DFT results

| Formula | Space group | Case | Method | Remark | Result | experiment |
|---|---|---|---|---|---|---|
| Hg2ZnSeTe2 | P3m1 | - | PBEsol | without LO-TO splitting | maximum zone-center phonon frequency (no LO-TO splitting) 176 cm-1 | - |
| MnIr4Ga3 | Pmmm | - | r²SCAN | - | electronic density of states at the Fermi level N(E_F) 0.19 per eV per atom | - |
| TaGe2 | P4/nmm | - | PET-OMat-S (machine-learned potential) | - | mean atomic volume 17.3 Å^3/atom | TaGe2 (P6222): volume = 15.79 Å³/atom (diffraction) |
| Cu2CrSiS4 | I-42m | - | r²SCAN | - | 3d orbital population per Cu atom (occupied states) 9.7; DOS-weighted average of E − E_VBM over occupied Cu 3d states -2.20 eV; 3d orbital population per Cr atom (occupied states) 4.7; DOS-weighted average of E − E_VBM over occupied Cr 3d states -1.91 eV; 3p orbital population per Si atom (occupied states) 2.2; 3p orbital population per S atom (occupied states) 4.8 | - |
| InSbSe3 | Cmc21 | (010) surface | the study of adsorption in HSE06 (starting from r²SCAN+rVV10's structures) | at this coverage | DFT-HSE06 adsorption energy of atomic hydrogen 1.29 eV | - |
| CsTl2Fe3O6 | P321 | - | r²SCAN+rVV10 | - | site magnetic moment (max.) 3.49 Bohr magnetons; net magnetization 0.00 T; energy of the lowest non-ferromagnetic order relative to the ferromagnetic state -468 meV per magnetic atom | - |
| ordered CdTe0.5Se0.5 | R3m | - | r²SCAN+rVV10 and r²SCAN | - | electron–LO-phonon coupling constant α_e 0.316; electron polaron binding energy E_p 7.2 meV; electron polaron effective mass 0.093 m0; Fröhlich coupling constant α for holes 0.762; E_bind of the hole polaron 17 meV; polaron-renormalized hole effective mass 0.61 m0 | - |
| IrPtB | P21/m | - | r²SCAN | - | intraband plasma frequency 6.58 eV; rms Fermi velocity ⟨v_F²⟩^(1/2) 7.23 ×10⁵ m/s; λ × ρ_0 9.05 ×10⁻¹⁶ Ω m²; minimum plasma frequency 6.05 eV; ω_p,max 7.07 eV; ρλ along the most favorable axis 7.47 ×10⁻¹⁶ Ω m² | - |
| Ba2AuN | R-3m | - | PBEsol | - | B_0 42 GPa | - |
| AlxGa1−xAs (x = 0.375)/InxGa1−xAs (x = 0.125) interface, pseudomorphic on GaAs(110) | - | - | HSE06+SOC | - | conduction band offset ΔE_c (positive if lower in Al0.375Ga0.625As) -0.418 eV; valence band offset ΔE_v (positive if lower in In0.125Ga0.875As) -0.286 eV; calculated bandgap of Al0.375Ga0.625As 1.811 eV; calculated bandgap of In0.125Ga0.875As 1.108 eV | - |
| In2VTe4 | P-3m1 | evaluated at temperature T = 300 K | r²SCAN+rVV10 | - | κ_ph ∥ a 8.1 W/m-K; b-axis lattice thermal conductivity 8.1 W/m-K; LTC along the c-axis 1.1 W/m-K | - |
| Pr2Sn2O7 | Fd-3m | - | r²SCAN+rVV10 | - | B_0 183 GPa | - |